DFT results

Within r²SCAN, orthorhombic Ti₂TaV₂B₆ (Cmmm) is found to have a plasma frequency ωp of 3.28 eV, a square root of the mean-square Fermi velocity of 4.13 ×10⁵ m/s, a ρ0 × λ of 20.0 ×10⁻¹⁶ Ω m², a lowest plasma frequency ωp of 2.85 eV, a ħω_p (max) of 3.84 eV and a product of bulk resistivity and mean free path (ρ0λ) along the optimal axis of 15.2 ×10⁻¹⁶ Ω m². Within r²SCAN, rhombohedral CsBe₂ScF₈ (R3̄) is found to have an energy above the convex hull of 9 meV per atom, a cohesive energy of 5.32 eV/atom and a density of 3.11 g/cc. Within r²SCAN, rhombohedral LuOF (R3̄m) (fixed DyOF cell) is found to have a K0 of 109 GPa. Within SCAN, orthorhombic I (Cmce) is found to have a longitudinal sound velocity of 2.01 km s⁻¹, a transverse sound velocity vt of 1.19 km s⁻¹ and a TD of 98.0 K. Measurements on it find a Debye temperature of 106 K (calorimetric, fitted to heat capacity curve). Within r2SCAN+rVV10, I4/mmm TiAl3(112) on R-3m Sr2NI(10-14) (remark: this method failed a lab check: work of separation) is found to have an ideal work of separation (W_sep) of 0.88 J/m². orthorhombic La₃FeO₇ (Cmcm) was studied in r2SCAN+U, where its average second-order on-site IFC of La atoms equals 177 N/m, its average second-order on-site IFC of Fe atoms equals 323 N/m and its average second-order on-site IFC of O atoms equals 132 N/m. Within N12-SX, triclinic C₆H₃I₂NSe₃ (P1̄) (remark: doubtful) is found to have an average electron effective mass of 1.83 m_e. Within r²SCAN, monoclinic BaSiBO₄F (P2₁/c) is found to have a magnetization M of 0.0 Bohr magnetons per atom. Within r2SCANh, orthorhombic PbFeO(BO₃) (Pnma) is found to have a volume per atom of 13 Å³/atom. When PbFeO(BO3) (Pnma) is measured, the volume is 12.43 Å³/atom (diffraction). Within HSE06, the (11-1) surface of C10H8CoN2S2 (C2/c) (ending in H (out of CoH) over C, N, H (out of CH), C, half a plane of C, H, C (out of CH), C, C4H4S2, CN, H, Co (out of CoH) and CoH, from the bulk band edges) is found to have a surface EA of 3.4 eV. Within r²SCAN, hexagonal Ba₂SrZn₆ (P6/mmm) is found to have an electric field gradient Vzz at Ba of -7.73 ×10²¹ V/m², an asymmetry parameter of the electric field gradient at Ba of 0.00, a magnitude of e²qQ/h at the Ba site of 44.1 MHz, a highest NQR transition frequency for Ba of 22.1 MHz, an electric field gradient Vzz at Sr of -2.34 ×10²¹ V/m² and an asymmetry parameter of the electric field gradient at Sr of 0.00. Within r2SCAN + spin-orbit coupling, positive charge carriers (holes) in tetragonal K₂MgB₄N₄H₂₀ (I4₁/a) (remark: The holes are so heavy that they may hop rather than move in bands, which the calculation assumes) is found to have a largest ratio of power factor to scattering time at 300 K of 8.7 ×10¹⁰ W/(m K² s), a largest ratio of power factor to scattering time at 600 K of 9.3 ×10¹⁰ W/(m K² s) and a largest ratio of power factor to scattering time at 900 K of 9.4 ×10¹⁰ W/(m K² s).